First-principles data

Formula  Space group  System  Theory  Remark  Result  observed
Mo$_3$Rh$_2$Pt  No. 187  -  HSE  -  min. optical phonon freq. at Γ (imag. as negative) 71.95 1/cm  -
Fe$_2$PtPd  No. 123  -  HISS  doubtful: it relaxed to a cell whose proportions differ from the given one's by over 8%  min. optical phonon freq. at Γ (imag. as negative) 133.1 1/cm  -
zinc-blende GaAs  F-43m  +3.6% uniaxial strain along [111], other dimensions held  GGA-PBEsol  -  min. optical phonon freq. at Γ (imag. as negative) 243.9 1/cm  -
Tl$_3$ClBr$_2$  No. 71  -  r²SCAN  -  min. optical phonon freq. at Γ (imag. as negative) 17.85 1/cm; average ε$_∞$ 4.374; zero-frequency electronic refractive index (directional average) 2.091  -
w-BN  -  -1.5% uniaxial strain along [11-20]  GGA-PBEsol  -  min. optical phonon freq. at Γ (imag. as negative) 467.9 1/cm; κ$_l$,avg (300 K) 759.8 W m⁻¹ K⁻¹; basal-plane (⊥ c) lattice thermal conductivity at T = 300 K 781.4 W m⁻¹ K⁻¹; phonon thermal conductivity along the c-axis at 300 K 716.4 W m⁻¹ K⁻¹; orientation-averaged phonon thermal conductivity at 300 K for isotopically pure material 1412 W m⁻¹ K⁻¹  unstrained BN (P63/mmc): thermal conductivity 4.8 W/(m K) (along c, 295 K, time-domain thermoreflectance); unstrained BN (cubic, F-43m): thermal conductivity 760 W/(m K) (300 K); unstrained BN (h-BN, P63/mmc): thermal conductivity 602 W/(m K) (in the basal plane, 298 K, trilayer, uncertainty 247)
Ba$_2$Sn$_3$O$_8$  No. 12  -0.75% biaxial strain in the (001) plane  GGA-PBEsol  -  min. optical phonon freq. at Γ (imag. as negative) 91.68 1/cm  -
Sc$_2$HfAu  No. 123  -  HSE  -  min. optical phonon freq. at Γ (imag. as negative) 80.29 1/cm  -
In4GaP5  I-4  -  SevenNet-l3i5+D3(BJ) (machine-learned potential)  -  min. optical phonon freq. at Γ (imag. as negative) 79.11 1/cm  -